Q: What does optB86b-vdW give for α-boron (-2% biaxial strain in the (0001) plane) (remark: doubtful)?
A: The effective mass of electrons is 0.69 m_0.
As measured, unstrained B (β-rhombohedral, R-3m) has an electron mass of 4.5 m_e.

Q: What does DFT (r2SCAN) give for orthorhombic TiOsP [Ima2, #46]?
A: The mean atomic volume is 13.8 Å3/atom.

Q: What does WC give for orthorhombic GaAl2AsSb2 [Imm2, #44] (remark: doubtful)?
A: The effective mass of electrons is 0.05 m_0.

Q: What does DFT-PBEsol give for L12 YPt3 [Pm-3m, #221] (+2% biaxial strain in the (001) plane)?
A: The mean atomic volume is 17.1 Å3/atom.
As measured, unstrained YPt3 (Pm-3m) has a volume of 16.84 Å³/atom (diffraction).

Q: What does PBE+D3 give for cuprite (cuprous oxide) (+0.5% biaxial strain in the (001) plane)?
A: The calculated Eg (direct) is 0.491 eV.
Experiment gives unstrained Cu2O (Pn-3m) a band gap of 2.17 eV.

Task: estimate the DFT (LDA) result for trigonal LiZnAlF6 [P312, #149].
Answer: effective mass of electrons 0.57 m_0

Q: What does DFT-PBEsol give for quartz (silica) [P3121, #152] (remark: doubtful)?
A: The harmonic mean of the directional hole effective masses is 3.294 m_0.

Q: What does DFT (r2SCAN) give for NiPdZn2 [I4/mmm]?
A: The mean atomic volume is 12.8 Å3/atom.

Task: estimate the a learned potential, which relaxed it where DFT didn't result for RbMn2SbSe [I4mm].
Answer: MLIP-optimized volume 28.42 Å3/atom, MLIP formation energy of the MLIP-relaxed structure -0.657 eV per atom and energy above hull after MLIP-only relaxation 40 meV per atom

Task: estimate the DFT-PBEsol result for α-AgGaO2 [R-3m].
Answer: effective mass of electrons 0.33 m_0

Q: What does DFT (r2SCAN) give for Rb2NaScF6 [Fm-3m]?
A: The mean atomic volume is 15.7 Å3/atom.

Task: estimate the at 0 K, r2SCAN result for monoclinic NaGeNbO5 [Cc, #9].
Answer: largest linear electro-optic coefficient at constant strain 29.87 pm/V, n³r^S in the optimum orientation 245.1 pm/V and maximum ratio of clamped n³r to the dielectric constant in the field direction 10.58 pm/V

Q: What does DFT (r2SCAN) give for tetragonal Ti2Li [I4/mmm, #139]?
A: The in-plane ρ0 × λ (⊥ c) is 19.22 10⁻¹⁶ Ω m² and the ρλ figure of merit for c-axis transport is 13.98 10⁻¹⁶ Ω m².

Task: estimate the PET-OMAD-S+D3(BJ) (machine-learned potential) result for a freestanding sheet of rhombohedral WSSe [R3m, #160] (4 layers).
Answer: cleavage energy Ecl 0.99 J/m²

Q: What does PBEsol+DMFT at 600 K with a fixed double counting give for tetragonal KNi2S2 [I4/mmm, #139]?
A: The DMFT magnetic-ion character of the band-edge states (lesser of the two edge values, 0 if there is no gap or a broad band defines it) is 0.0 %.

Q: What does DFT-PBEsol give for trigonal TiCuAl [P3m1, #156]?
A: The B0 is 115 GPa.

Q: What does PBE+D3(BJ) give for tetragonal ZnSnO2 [P4/nmm, #129]?
A: The harmonic mean of the directional hole effective masses is 0.654 m_0.

Q: What does DFT (LDA) give for tetragonal SrCu2Se2 [I4/mmm, #139] (on the lattice of BaCu2Se2)?
A: The calculated Eg (direct) is 0.364 eV.

Task: estimate the DFT-PBE result for cubic Zn4Se3S [P-43m, #215].
Answer: mean atomic volume 22.6 Å3/atom

Q: What does DFT (r2SCAN) give for rhombohedral Cd2SeTe [R3m, #160]?
A: The a-axis length is 4.490 Å and the c lattice constant is 21.99 Å.

Task: estimate the DFT-PBEsol result for T2-MgAl2C2 (at 2 GPa).
Answer: mean atomic volume 11.2 Å3/atom
When MgAl2C2 (P-3m1) at ambient pressure is measured, the volume is 11.49 Å³/atom (298 K, diffraction).

Task: estimate the G0W0 with spin-orbit coupling result for orthorhombic Cs2BiH [Cmcm, #63].
Answer: calculated Eg 1.31 eV

Task: estimate the DFT (r2SCAN) result for OsBeGe [P3212].
Answer: magnetization M 0.00 Bohr magnetons per atom

Task: estimate the r2SCAN+rVV10 result for monoclinic ThC2 (thorium dicarbide) [C2/c, #15].
Answer: spin polarization of the current (negative for minority spin) 0.0 %, rms electron velocity at the Fermi level 6.07 10⁵ m/s, lowest intraband plasma frequency over all polarization directions 2.36 eV, product of bulk resistivity and electron mean free path 13.7 10⁻¹⁶ Ω m², product of bulk resistivity and mean free path along the most favourable axis 9.8 10⁻¹⁶ Ω m² and resistivity × electron MFP, worst axis 45.8 10⁻¹⁶ Ω m²